DFT results

Hg3Zn2Te5 (I-4m2) (+1.2% uniaxial strain along [001]) was studied in BEEF-vdW (remark: doubtful: the differences between the cells may be largely numerical noise or rounding; without LO-TO splitting), where its highest zone-center phonon equals 169 cm-1.
LiCd2AlS4 (I-42m) was studied in PET-OMat-S+D3(BJ) (machine-learned potential) (remark: without LO-TO splitting), where its highest zone-center phonon equals 435 cm-1.
Co$_2$In$_2$O$_7$ (I4$_1$/amd) was studied in r2SCAN+U (remark: without LO-TO splitting), where its highest zone-center phonon equals 726 cm-1.
Zr$_3$Cu (P4/mmm) was studied in r2SCAN meta-GGA (remark: without LO-TO splitting), where its highest zone-center phonon equals 193 cm-1.
WMo$_3$SSe$_7$ (P3m1) (P = 6 GPa) was studied in GFN1-xTB (tight binding) (remark: without LO-TO splitting), where its highest zone-center phonon equals 379 cm-1.
Within DFT (PBEsol), Sr2ZrO3F2 (P4/nmm) (remark: without LO-TO splitting) is found to have a highest zone-center phonon of 745 cm-1.
Within PET-MAD-S 1.6 (machine-learned potential), Pd$_4$Ag$_2$Au$_3$ (Immm) (remark: without LO-TO splitting) is found to have a highest zone-center phonon of 166 cm-1.
In$_2$TeS (Pmn2$_1$) (-1% axial strain in the [001] direction) was studied in r2SCAN meta-GGA (remark: without LO-TO splitting), where its highest zone-center phonon equals 311 cm-1.
Within MACE-MPA-0 (machine-learned potential), YMn2PbSi (I4mm) (remark: not the ground state; without LO-TO splitting) is found to have a highest zone-center phonon of 319 cm-1.
Sr(BrO$_3$)$_2$ (Cc) was studied in r2SCAN meta-GGA (remark: without LO-TO splitting), where its highest zone-center phonon equals 850 cm-1.
MgS (R3m) was studied in r2SCAN meta-GGA (remark: without LO-TO splitting), where its highest zone-center phonon equals 421 cm-1. Measurements on MgS (Fm-3m) find a highest zone-centre phonon of 240 cm⁻¹ (infrared spectroscopy).
Within r2SCAN meta-GGA, Sc$_2$AsTe (R$\bar{3}$m) (remark: without LO-TO splitting) is found to have a highest zone-center phonon of 251 cm-1.
Within rVV10, InAlO$_2$ (Cm) (remark: without LO-TO splitting) is found to have a highest zone-center phonon of 840 cm-1.
NbRhAl$_2$ (P4/mmm) was studied in PET-OMAD-S (machine-learned potential) (remark: without LO-TO splitting), where its highest zone-center phonon equals 370 cm-1.
ZnLaSn (I4/mmm) was studied in DFT (PBEsol) (remark: without LO-TO splitting), where its highest zone-center phonon equals 156 cm-1.
BaAl$_2$S$_4$ (Ama2) was studied in DFT (PBEsol) (remark: without LO-TO splitting), where its highest zone-center phonon equals 480 cm-1.
In$_3$Al$_2$GaN$_6$ (C2/m) was studied in DFT (PBEsol) (remark: without LO-TO splitting), where its highest zone-center phonon equals 593 cm-1.
Pb2SeTe (R-3m) (+3% biaxial strain in the (0001) plane, other dimensions held) was studied in CHGNet 0.3.0 (machine-learned potential) (remark: without LO-TO splitting), where its highest zone-center phonon equals 96 cm-1.
La$_{13}$Gd$_3$O$_{24}$ (C2) was studied in r2SCAN meta-GGA (remark: without LO-TO splitting), where its highest zone-center phonon equals 529 cm-1.
Within PET-OMAD-S (machine-learned potential), TaW$_2$CN$_2$ (Amm2) (remark: without LO-TO splitting) is found to have a highest zone-center phonon of 651 cm-1.
WNb$_6$ (I4/mmm) was studied in PET-OMat-S (machine-learned potential) (remark: without LO-TO splitting), where its highest zone-center phonon equals 219 cm-1.
Within rVV10, GdHBr2 (P63/mmc) (remark: without LO-TO splitting) is found to have a highest zone-center phonon of 1072 cm-1.
Sr4CdPbP2As2 (Pm) was studied in MACE-MPA-0 (machine-learned potential) (remark: without LO-TO splitting), where its highest zone-center phonon equals 289 cm-1.
Within DFT (PBEsol), LaPtAs (P-6m2) (remark: without LO-TO splitting) is found to have a highest zone-center phonon of 202 cm-1.